Computed values

At the r2SCAN+rVV10 with HSE06 band edges level, a film of InGaAs2(001) [P-4m2] [zincblende (100)] on SnO(001) [P4/nmm] shows a valence band offset (InGaAs2 relative to SnO) of 0.0360 eV and a conduction band offset (InGaAs2 relative to SnO) of 0.353 eV.
According to r2SCAN with HSE06 band edges, Mg on the Ga site in Ga4Y2Sr6O15 (C2, No. 5) (direct coordinates 0.19 0.07 0.76, Wyckoff symbol 4c) has a no. of unpaired electrons for defect charge +2 of 1, a no. of unpaired electrons for defect charge +1 of 0.00, a no. of unpaired electrons for defect charge 0 of 1 and a no. of unpaired electrons for defect charge -1 of 0.00.
At the r2SCAN meta-GGA level, ZrTiZn6 (P-6m2) shows an optical reflectivity R at 450 nm of 49 %, an optical reflectivity R at 550 nm of 49 %, an optical reflectivity R at 633 nm of 50 % and an optical reflectivity R at 650 nm of 53 %.
According to HSE06+D3, Be4Po3Se (Pmn21) has a cell volume per atom of 21.6 A^3/atom.
At the r2SCAN meta-GGA level, CaNi2AsN (Cmcm) shows a zz component of the Ca electric-field-gradient tensor in its principal axis system of 3.21 ×10²¹ V/m², an electric field gradient asymmetry η at the calcium nucleus of 0.40, an absolute value of the nuclear quadrupole coupling constant of calcium of 3.16 MHz, a highest-frequency Ca NQR line of 0.667 MHz, a zz component of the Ni electric-field-gradient tensor in its principal axis system of 2.90 ×10²¹ V/m² and an electric field gradient asymmetry η at the nickel nucleus of 0.75.
At the r2SCAN+rVV10 level, AlTlSe2 (I4/mcm, No. 140) shows a rate of change of the band gap with pressure of -56.6 meV/GPa, a theoretical dE_g/d ln V of 1.94 eV, a theoretical aV (lowest direct gap) of 2.41 eV and an inverse volume compressibility of 34.4 GPa.
At the HSEsol level, almandine (Al2Fe3Si3O12) shows an incompressibility of 187 GPa. As measured, Al2Fe3Si3O12 (Ia-3d) has a bulk modulus of 174.6 GPa (isothermal).
At the r2SCAN meta-GGA level, SnGaLa (P3m1, No. 156) shows a D(EF) with spin-orbit interaction of 0.03 per eV per atom.
At the r2SCAN meta-GGA level, CrMnSr2N4 (Pmmn, No. 59) shows a rate of change of the band gap with pressure of -12.5 meV/GPa, a theoretical dE_g/d ln V of 1.32 eV, a theoretical aV (lowest direct gap) of 1.38 eV, a relative change in magnetic moment per unit volumetric strain, (dM/M)/(dV/V) of 0.32 and an inverse volume compressibility of 105 GPa.
At the r2SCAN meta-GGA level, Ca2YAg3 (Cmmm) shows a lightness in the CIE L*a*b* color space of 78, a CIELAB a* of -9, a CIELAB b* of 13 and a C*ab of 16.
At the r2SCAN+rVV10 level, Ni2TaTe2S (P2_1/m, No. 11) shows a partial DOS of Ni 3d states at EF per eV and Ni atom of 0.77, a partial DOS of Ta 5d states at EF per eV and Ta atom of 0.33, a partial DOS of Te 5s states at EF per eV and Te atom of 0.007, a partial DOS of Te 5p states at EF per eV and Te atom of 0.34 and a partial DOS of S 3p states at EF per eV and S atom of 0.37.
At the r2SCAN meta-GGA level, cubic CoSe2 (Pa-3) shows a free-carrier plasma frequency of 2.51 eV, a square root of the mean-square Fermi velocity of 3.94 ×10⁵ m/s, a λ × ρ0 of 33.6 ×10⁻¹⁶ Ω m² and a current spin polarisation P of 100 %.